When Ba3Bi2MgO9 (space group P-3m1, #164) is calculated with r2SCAN+rVV10, the incompressibility is 121 GPa.

When Fe6GeTe4Se4 (space group C222, #21) is calculated with r2SCAN, the incompressibility is 18 GPa.

When Ba3GeS4O (space group R3m) is calculated with PBEsol, the incompressibility is 43 GPa.

We ran r2SCAN on NiCu2Be2 (space group I4/mmm, #139) and found that its incompressibility is 171 GPa.

When Ba2ScHO3 (space group I4mm, #107) is calculated with r2SCAN, the incompressibility is 81 GPa.

When C4H4BrN2O3Rb (space group P21/c, #14) is calculated with r2SCAN+rVV10, the incompressibility is 17 GPa.

We ran r2SCAN on Lu2TeS (space group P63/mmc, #194) and found that its incompressibility is 87 GPa.

We ran r2SCAN on Ti3VAl2 (space group Cmmm, #65) and found that its incompressibility is 123 GPa.

When C12H10BiCl3N2 (space group P-1) is calculated with r2SCAN+rVV10, the incompressibility is 20 GPa.

When Ti2Se3S (space group Pm, #6) is calculated with r2SCAN+rVV10, the incompressibility is 37 GPa.

When BiMn(BO3)2 (space group P-1, #2) is calculated with r2SCAN+U, the incompressibility is 147 GPa.

When hexagonal plutonium trihydride (space group P63/mmc, #194) is calculated with r2SCAN, the incompressibility is 76 GPa.

When LaScNi2Al2 (space group P-3m1, #164) is calculated with PBEsol, the incompressibility is 85 GPa.

When K2Cr3Cl2F6 (space group P21/c, #14) is calculated with r2SCAN+U, the incompressibility is 40 GPa.

When TaNiSi4 (space group R-3m, #166) is calculated with PET-OMat-S (machine-learned potential), the incompressibility is 138 GPa.

We ran r2SCAN on RbSc2F7 (space group Cmmm, #65) and found that its incompressibility is 84 GPa.

When NaCl-type lanthanum monotelluride is calculated with r2SCAN, the incompressibility is 58 GPa. In experiments on it, the bulk modulus is 60.6 GPa.

When C-type erbium disilicate is calculated with r2SCAN, the incompressibility is 157 GPa.

When V2Fe4Al3 (space group P-3m1, #164) is calculated with r2SCAN, the incompressibility is 144 GPa.

When Sr3Fe2Cu2As4 (space group P2/c, #13) is calculated with r2SCAN, the incompressibility is 65 GPa.

We ran PBEsol on lead metatantalate (PbTa2O6) (space group C2/m, #12) and found that its incompressibility is 99 GPa.

When RuRh3Zn2 (space group P4/mmm, #123) is calculated with r2SCAN, the incompressibility is 224 GPa.

When RaSnO3 (space group Pm-3m) is calculated with r2SCAN, the incompressibility is 152 GPa.

We ran r2SCAN on Ti2CrB2 (space group P4/mbm, #127) and found that its incompressibility is 209 GPa.

We ran HISS on LaTiAu2Ga (space group I-4m2, #119) and found that its incompressibility is 103 GPa.

We ran r2SCAN on CaCu2SiSe4 (space group I-42m) and found that its incompressibility is 55 GPa.

We ran r2SCAN on TiNiCuGa (space group F-43m) and found that its incompressibility is 169 GPa.

When 211 MAX phase vanadium aluminum carbide is calculated with revPBE, the incompressibility is 166 GPa. In the lab, it shows a bulk modulus of 201 GPa (powder, synchrotron X-ray diffraction in diamond-anvil cell).

When IrPS (space group P213, #198) is calculated with r2SCAN, the incompressibility is 204 GPa.

We ran r2SCAN on PbZnO2 (space group P3121) and found that its incompressibility is 73 GPa.

We ran r2SCAN on Y5GeS5 (space group C2/m) and found that its incompressibility is 74 GPa.

We ran PBEsol on LaRuCuB2 (space group I-4m2) and found that its incompressibility is 133 GPa.